Computed values

crystal; symmetry; system; functional; result; measured
CsBaPuO₄; I4mm; -; DFT-r2SCAN; conduction-band effective mass parallel to the ab plane 6.7 m_e; -
alpha-B; -; under biaxial strain of +0.8% in the (11-20) plane; DFT-HSE06; "calculated lowest direct bandgap 2.451 eV; hole effective mass (harmonic mean over directions) 0.274 m_e; ΔE vs. the undeformed cell 1.571 meV/atom; mean in-plane stress σ∥ (positive = tensile) 4.558 GPa"; "B (amorphous): smallest direct gap = 2.08 eV (298 K, onset of direct absorption, tentative assignment, 0.37 um film, optical absorption); unstrained B (β-rhombohedral, R-3m): hole mass = 1.8 m_e"
X1-Gd₂SiO₅; -; neutral vacant Si site, silicon-rich environment; DFT-r2SCAN; "defect formation energy without geometry optimisation 15.33 eV; change in total magnetic moment 2 Bohr magnetons"; -
Be₃Zn₃S₄Te₂; P3m1; under biaxial strain of +1.5% in the (0001) plane; PET-OMat-S (machine-learned potential); "ΔE vs. the undeformed cell 3.836 meV/atom; mean in-plane stress σ∥ (positive = tensile) 2.001 GPa"; -
ilmenite-type NaNbO3; R-3; -; DFT-HSE06; "calculated lowest direct bandgap 5.77 eV; calculated SOC-corrected band gap 5.75 eV; ρ 4.22 g/cm³; decomposition energy ΔEd (compound minus competing phases) -61 meV/atom"; "NaNbO3 (Pbcm): smallest direct gap = 4.45 eV (295 K, spectroscopic ellipsometry), band gap = 3.48 eV; NaNbO3 (orthorhombic, Pbcm): density = 4.55 g/cm³"
I-42d ZnSnAs2(110) on F-43m CuBr(110); -; -; r2SCAN+rVV10; "ideal work of adhesion 0.85 J/m^2; min. cross-interface atomic distance 2.28 Å; interface dipole potential step -0.19 eV"; -
BaSrYSbO6; F-43m; -; DFT-r2SCAN; "electron density-of-states effective mass 0.40 m_e; CB effective density of states at 300 K 6.3e+18 cm⁻³; energy separation between the two lowest conduction bands 0.71 eV; hole mass 2.1 m_e; mdh* 6.6 m_e; Nv at 300 K 4.3e+20 cm⁻³"; -
Ti₂InSi; P4/mmm; -; PBEsol+DMFT; "largest local d moment surviving at long times in the paramagnet 0.145 Bohr magnetons; largest equal-time local magnetic moment of any d shell 1.629 Bohr magnetons; effective mass enhancement 1.201"; -